Simulation summary

Q: What does phonons alone in PBEsol, at 300 K give for RuPtBe₂ (Fm3̄m)?
A: The electron mean free path λ (300 K) is 7.3 nm.

Q: What does PET-OMAD-S (machine-learned potential) give for A15 V₃Sb (Pm3̄n) (remark: without LO-TO splitting)?
A: The highest phonon wavenumber at q = 0 (without LO–TO splitting) is 276 cm^-1.

Task: estimate the PBE+D3(BJ) result for a nanosheet of PtSe₂.
Answer: ΔH_f -0.2 eV atom⁻¹

Q: What does PBEsol give for TaRhAl₂ (P4/mmm)?
A: The orientationally averaged ρλ figure of merit is 10.99 10⁻¹⁶ Ω m², the (ρλ)_ab is 9.712 10⁻¹⁶ Ω m², the product of resistivity and electron mean free path along the c direction is 14.91 10⁻¹⁶ Ω m², the Hill-averaged Poisson ratio is 0.316, the longitudinal wave speed c_L in a polycrystal is 5.509 km s⁻¹ and the v_t (polycrystal) is 2.855 km s⁻¹.

Task: estimate the HSE06 result for GeO₂ (P6̄m2).
Answer: atomic volume 11 Å^3/atom
When GeO2 (P42/mnm) is measured, the volume is 9.21 Å³/atom (diffraction).

Task: estimate the HSE06 result for LiRhF₄ (Cmmm).
Answer: calculated bandgap energy 3.6 eV

Task: estimate the PBEsol result for Cs2AgSbCl6 double perovskite (Fm-3m) (at 4 GPa).
Answer: atomic volume 27 Å^3/atom
In experiments on Cs2AgSbCl6 (Fm-3m) at ambient pressure, the volume is 30.32 Å³/atom (213 K, diffraction).

Q: What does rVV10 give for W₂MoO₆ (P3m1)?
A: The ΔH_f is -2.0 eV atom⁻¹.

Q: What does r²SCAN give for NiB (Cmcm)?
A: The density of states N(E) averaged over approximately E_F ± 0.2 eV is 0.267 states/eV per atom and the Fermi-surface average of v_F is 5.078 10⁵ m/s.

Task: estimate the LDA result for KYS2 (R-3m).
Answer: electron effective mass m* 0.51 m_0

Q: What does Quantum ESPRESSO (B86bPBE-XDM) give for SnH₂BrI?
A: The molar lattice energy is 81.6 kJ/mol and the molar volume is 70.3 cm³/mol.

Task: estimate the r²SCAN result for CuCo₂Se₂ (I4/mmm).
Answer: density ρ 5.32 g/cm^3, E_hull (compound itself excluded from the hull) 242 meV/atom, cohesive energy per atom 3.69 eV atom⁻¹ and density of states at the Fermi energy 0.38 per eV per atom

Task: estimate the r²SCAN result for Y₂Rh₃PtSi₄ (P4mm).
Answer: density ρ 7.96 g/cm^3, E_hull (compound itself excluded from the hull) 28 meV/atom, cohesive energy per atom 6.06 eV atom⁻¹ and density of states at the Fermi energy 0.33 per eV per atom

Task: estimate the r2SCAN+rVV10 result for B2 InTe.
Answer: atomic volume 28 Å^3/atom
Experimentally, InTe (Fm-3m) has a volume of 29.22 Å³/atom (diffraction).

Task: estimate the r²SCAN result for BV₂ (P3̄m1) (with the lattice vectors of CV₂).
Answer: density of states N(E) averaged over approximately E_F ± 0.2 eV 0.608 states/eV per atom, Fermi-surface average of v_F 3.743 10⁵ m/s, direction-averaged Drude plasma frequency 4.765 eV, ab-plane unscreened plasma frequency 5.304 eV, intraband plasma energy for polarisation parallel to the c axis 3.441 eV and orientationally averaged ρλ figure of merit 8.775 10⁻¹⁶ Ω m²

Q: What does r²SCAN give for Rb (Im-3m) (at 1.5 GPa)?
A: The atomic volume is 69 Å^3/atom.
Experiment gives Rb (Im-3m) at ambient pressure a volume of 88.37 Å³/atom (77 K, diffraction).

Q: What does r²SCAN give for PdGe₂ (Cmce)?
A: The ΔH_f is -0.1 eV atom⁻¹.

Q: What does HSE06 give for MgHfP2 (R-3m)?
A: The ΔH_f is -1.0 eV atom⁻¹.

Task: estimate the r²SCAN result for ScMgRhPt (P4/nmm).
Answer: electrical resistivity at 300 K 8 μΩ·cm

Task: estimate the r²SCAN result for Ti₂NbGeC₂ (P6₃/mmc).
Answer: atomic volume 13 Å^3/atom

Q: What does r²SCAN give for Y₆RuGa (P2₁/m)?
A: The spin polarization of the current (negative for minority spin) is 22 %, the lowest Drude plasma frequency in any crystal direction is 1.31 eV, the largest plasma energy ħω_p along any direction is 1.56 eV, the resistivity–mean free path product is 45.0 10⁻¹⁶ Ω m², the product of bulk resistivity and mean free path along the most favourable axis is 40.6 10⁻¹⁶ Ω m² and the resistivity–mean free path product along the least favorable axis is 52.8 10⁻¹⁶ Ω m².

Q: What does r2SCAN, for the best-conducting or the mean polarisation give for Th₃CTe (Cmcm)?
A: The lowest plasmon energy ħω_p (highest-conductivity or averaged polarization) is 14.76 eV.

Task: estimate the PBE result for La7Pt8Bi3 (P6/mmm).
Answer: net magnetic moment μ 0.0 Bohr magnetons per atom

Task: estimate the PBE result for CsGaS₂ (I4̄2d).
Answer: atomic volume 30 Å^3/atom
Measurements on CsGaS2 (C2/c) find a volume of 30.83 Å³/atom (diffraction).